compound  symmetry  case  functional  remark  computed band gap [eV]  measured
Ag7Zn2Sn2 intermetallic  Cm  -  r²SCAN  -  0.00  -
indium aluminum nitride InAl5N6  P3m1  -  TPSSh  -  2.14  -
aluminum monotelluride  R-3m  biaxial ε∥ = -0.75%, (0001) plane  HSE06+D3(BJ)  -  1.61  -
Cu0.062Ni0.938O  Fm-3m  random-alloy phase  HSE  -  2.95  -
MnBa2Se2F2  P-4m2  -  HSE  -  3.21  -
Y4Sb2PSe  P2/m  -  r2SCAN+rVV10  -  0.00  -
MnZrF6·5H2O  C2  -  HSE  -  5.73  -
indium aluminum nitride In5AlN6  Cmmm  -  HSE  -  1.39  -
Ni3AlO6  P-3m1  -  HSE  -  0.00  -
yttrium cobalt antimonide YCoSb2  P4/nmm  (101) slab, 7.8 Å thin film  HSE  -  0.00  -
C26H30N2NiO4P2S4  P-1  -  HSE  -  3.45  -
Y8Co3IrPd2 intermetallic  Pm  -  HSE  -  0.00  -
Fr3Cu2Cl6  I4/mmm  -  HSE  -  0.00  -
alpha-silicon nitride  -  -  HSE  -  6.14  optical gap = 5.6 eV (powder, diffuse reflectance edge)
C10H15NO2S  P2_1  -  HSE  -  6.14  -
potassium cobalt telluride KCoTe2  R3m  -  GGA-PBEsol  doubtful: the gap is so narrow that the bands may be crossed or inverted  0.12  -
silver zinc gallium sulfide AgZnGaS3  Cm  biaxial ε∥ = +1%, (001) plane  HSE  -  1.89  -
YLi2PO  P4/mmm  -  HSE  -  0.56  -
Y2Mn2Ni15  R-3m  -  r²SCAN  -  0.00  -
indium aluminum bismuth antimonide In4AlBi3Sb2  C2  -  HSE  -  0.00  -
BaSr2CaSe2S2  P2/m  -  r²SCAN  -  2.56  -
AlGaAsN  P3m1  -  HISS  -  0.00  -
Ca4MgTe5  Immm  -  HSE  -  2.41  -
CaFe2CmO6  P-1  -  HSE  -  0.89  -
TiNiAl2 intermetallic  P4/mmm  -  HSE  -  0.00  -
strontium yttrium cobalt oxide SrYCoO4  I4mm  -  HSE  -  3.03  -
rubidium lithium thorium oxide Rb2Li2ThO4  C2/m  biaxial ε∥ = +2.25%, (010) plane  GGA-PBEsol  -  3.35  -
lithium peroxide  P-6m2  -  r2SCAN0  -  5.27  LiO (P63/mmc): optical gap = 3.0 eV (powder, 295 K, UV/Vis diffuse reflectance)
barium zincate  Cmcm  biaxial ε∥ = -1%, (001) plane  M06-SX  -  4.30  -
SrLiIBr2  P2_1/m  -  HSE  -  5.25  -
silver nickel vanadium sulfide AgNi2VS4  P-42m  -  v2-sregTM  -  0.00  -
cadmium beryllium zinc selenide CdBe2Zn2Se5  R3m  -  HSE  -  2.41  -